{"compound": "UMn2Ge2", "space_group": "I4/mmm", "experimental value": "volume = 17.12 Å³/atom (diffraction)", "method": "PET-OMat-S (machine-learned potential)", "mean atomic volume [Å³/atom]": 17}
{"compound": "Sr-åkermanite (Sr2MgSi2O7)", "space_group": "P-421m", "experimental value": "volume = 13.81 Å³/atom (293 K, diffraction)", "method": "r2SCAN+rVV10", "mean atomic volume [Å³/atom]": 14}